{"compound": "Ca8PdCu2", "space_group": "Cm, no. 8", "method": "r²SCAN", "nearest-neighbour bond length d(Ca–Cu) [angstrom]": 2.90, "nearest-neighbour bond length d(Ca–Pd) [angstrom]": 3.00}
{"compound": "Pb2ZrTiO6(110) [perovskite (100)] covered by Ir(100)", "method": "r²SCAN+rVV10", "shortest distance across the interface [angstrom]": 2.07, "interface dipole potential step ΔV [eV]": 1.31}
{"compound": "HfV2Al4", "space_group": "I4/mmm, no. 139", "method": "HSE03+SOC", "DOS near E_F (about ±0.2 eV) [states/eV per atom]": 0.327}
{"compound": "BaHf(BO3)2", "space_group": "R-3c, no. 167", "method": "r²SCAN with HSE06 band edges", "remark": "only lower bounds", "p-type pinning level above the valence band edge [eV]": 0.90, "E_C − E_F at the n-type dopability limit [eV]": 1.36}
{"compound": "Ba10Bi7Sb3O30", "space_group": "P-1, no. 2", "system": "missing Bi atom (v_Bi), Wyckoff position 2i (0.4, 0.8, 0.4), at the chemical potential limit that most favours the defect", "method": "r²SCAN with HSE06 band edges", "remark": "further charges may be stable", "formation energy E_f of the defect with charge -3 for a Fermi level at the top of the valence band [eV]": 3.23}
{"compound": "C14H18O4", "space_group": "P21, no. 4", "method": "r²SCAN+rVV10 shifted to the HSE06 gap", "static refractive index n(0)": 1.66, "ε_∞": 2.77, "index of refraction at 589 nm": 1.69, "long-wavelength birefringence": 0.105, "birefringence Δn at 589 nm": 0.119, "ν_d": 32}
{"compound": "BaYPt2P2(11-20) surface", "space_group": "P-3m1, no. 164", "system": "d_slab = 6.2 Å", "method": "v2-sregTM", "DOS near E_F (about ±0.2 eV) [states/eV per atom]": 0.802}
{"compound": "Mn3Pt12Sb", "space_group": "P4/mmm, no. 123", "method": "r²SCAN", "N(E_F) including spin-orbit coupling [per eV per atom]": 0.67}
{"compound": "ordered Mg0.5Cd0.5S0.5Se0.5", "space_group": "P3m1, no. 156", "system": "at 1.5 GPa", "method": "GGA-PBEsol", "lowest zone-center optical phonon frequency (negative if imaginary) [1/cm]": 44.13, "κ_l,avg (300 K) [W/m·K]": 7.598, "lattice thermal conductivity perpendicular to the c axis at 300 K [W/m·K]": 7.840, "c-axis component of the lattice thermal conductivity tensor at 300 K [W/m·K]": 7.115, "mean κ_lat of the monoisotopic crystal at T = 300 K [W/m·K]": 7.810}
{"compound": "C14 Laves phase BaMg2", "method": "r²SCAN", "total e–ph coupling constant": 0.41, "percentage of the electron-phonon coupling constant λ from the three lowest branches [%]": 21, "superconducting T_c [K]": 0.21, "anisotropic T_c [K]": 0.23, "Tc (McMillan) [K]": 0.26, "superconducting transition temperature from the Allen–Dynes formula [K]": 0.26}
{"compound": "MgGaAlTe3Se", "space_group": "P1", "method": "r²SCAN", "root mean square displacement (RMSD) of selenium atoms along a single axis at 0 K [pm]": 4.6, "root mean square displacement (RMSD) of selenium atoms along a single axis at 300 K [pm]": 11.6, "root mean square displacement (RMSD) of tellurium atoms along a single axis at 0 K [pm]": 4.2, "root mean square displacement (RMSD) of tellurium atoms along a single axis at 300 K [pm]": 11.5}
{"compound": "Ba2Ga3Si", "space_group": "P-6m2", "method": "r²SCAN", "5p-projected electron count per Ba site in the occupied bands": 6.0, "band center ε_5p − E_F of occupied Ba states [eV]": -13.76, "4s-projected electron count per Ga site in the occupied bands": 1.2, "band center ε_4s − E_F of occupied Ga states [eV]": -6.54, "4p-projected electron count per Ga site in the occupied bands": 2.6, "band center ε_4p − E_F of occupied Ga states [eV]": -2.40}
{"compound": "Dy4O5S", "space_group": "P-3m1, no. 164", "method": "r²SCAN", "remark": "no self-trapped carrier was found", "self-trapped hole (STH) binding energy [eV]": 0.00}
{"compound": "RbCaUI6", "space_group": "P-31c, no. 163", "method": "r²SCAN+U", "μ_0M_s [T]": 0.077}
{"compound": "Sr4AsI5", "space_group": "C2/m, no. 12", "method": "r²SCAN+rVV10", "energy above the convex hull [meV atom⁻¹]": 11, "crystal binding energy relative to isolated atoms [eV/atom]": 3.67, "ρ [g/cm^3]": 4.29, "DFT+SOC formation energy [eV/atom]": -1.842}
{"compound": "CuInSn", "space_group": "F-43m, no. 216", "method": "GGA-PBEsol", "DOS near E_F (about ±0.2 eV) [states/eV per atom]": 0.362, "mean Fermi speed [10⁵ m/s]": 11.69, "G_H [GPa]": 25.31, "aggregate Young's modulus Y (VRH) [GPa]": 68.12, "elastic constant C11 [GPa]": 114.2, "elastic constant C12 [GPa]": 53.17}
{"compound": "K4PaO5", "space_group": "P-1, no. 2", "method": "HSE", "maximum absolute local magnetic moment on O (atomic-sphere integration) [μ_B]": 0.30}
{"compound": "α-cristobalite germanium dioxide(0 0 1) surface", "system": "terminated by O over Ge, from the bulk band edges", "method": "HSE", "E_vac − E_VBM [eV]": 10.75}
{"compound": "WHfMoO6", "space_group": "P312, no. 149", "method": "DFT-LDA", "DOS near E_F (about ±0.2 eV) [states/eV per atom]": 0.599, "largest on-site spin moment [μ_B]": 0.000}
{"compound": "MgTe(10-10) covered by WB2(0001), fit 3", "method": "r²SCAN+rVV10", "remark": "this method failed a lab check: work of separation", "work of separation W_sep [J m⁻²]": 1.64}
{"compound": "PdSe2Cl6", "space_group": "C2/c, no. 15", "method": "r²SCAN+rVV10", "volume [Å³ per atom]": 26.2, "lab value": "volume 26.91 Å³/atom (diffraction)"}
{"compound": "BiCmRu2O7", "space_group": "Imma, no. 74", "method": "HSE", "calculated minimum direct energy gap [eV]": 1.16}
{"compound": "ordered Hf0.75Ti0.25NiGe", "space_group": "P-43m, no. 215", "system": "gap: own, wavelength: 365, period: 100, width: 30, height: 150", "method": "Meep, on r²SCAN", "wire-grid polarisation extinction ratio for 365 nm light [dB]": 64.3, "wire-grid polarizer transmittance at 365 nm [%]": 58}
{"compound": "In2Sn2O7", "space_group": "Fd-3m", "method": "r²SCAN", "centre of the most intense infrared absorption band [1/cm]": 359, "maximum IR mode intensity [km/mol]": 3844, "total integrated IR intensity [km/mol]": 7816, "max. polar LO freq. [1/cm]": 716}
{"compound": "Sc2GaSi2", "space_group": "P4/mbm, no. 127", "method": "r²SCAN", "λ_dip (reflectance) [nm]": 690, "dip reflectance [%]": 52}
{"compound": "Ti4C5", "space_group": "I4/m, no. 87", "method": "r²SCAN", "DOS near E_F (about ±0.2 eV) [states/eV per atom]": 0.352}
{"compound": "MgWB4", "space_group": "Immm, no. 71", "method": "r²SCAN", "Bader partial charge averaged over Mg sites [e]": 1.69, "Bader partial charge averaged over W sites [e]": 1.10, "Bader partial charge averaged over B sites [e]": -0.70}
{"compound": "LaAlSe2", "space_group": "Pmn21, no. 31", "method": "HISS", "lowest zone-center optical phonon frequency (negative if imaginary) [1/cm]": 62.64}
{"compound": "AsNO", "space_group": "P32", "method": "PBEsol+D3", "calculated direct gap E_g,dir [eV]": 2.582}
{"compound": "orthorhombic perovskite copper selenite", "method": "r²SCAN", "electron m* (∥ b) [m_e]": 0.89, "electron effective mass along the c axis [m_e]": 3.0, "effective mass of electrons along the crystallographic a axis [m_e]": 3.9}
{"compound": "LiSb3O4I2", "space_group": "Amm2, no. 38", "method": "r²SCAN shifted to the HSE06 gap + SOC", "calculated absorption onset relative to the band gap [eV]": 0.51, "optical absorption edge at 10 μm⁻¹ (direct transitions only) [eV]": 2.90, "absorption coefficient at 589 nm from direct transitions [per μm]": 0.00, "ideal solar conversion efficiency of a 0.5 micron thick PV cell without phonon-assisted absorption [%]": 10.7}
{"compound": "NaTl3In2Cl6", "space_group": "C2/m, no. 12", "method": "r²SCAN+rVV10", "absolute value of eQV_zz/h at the indium nucleus [MHz]": 50.9, "highest In NQR frequency [MHz]": 8.35}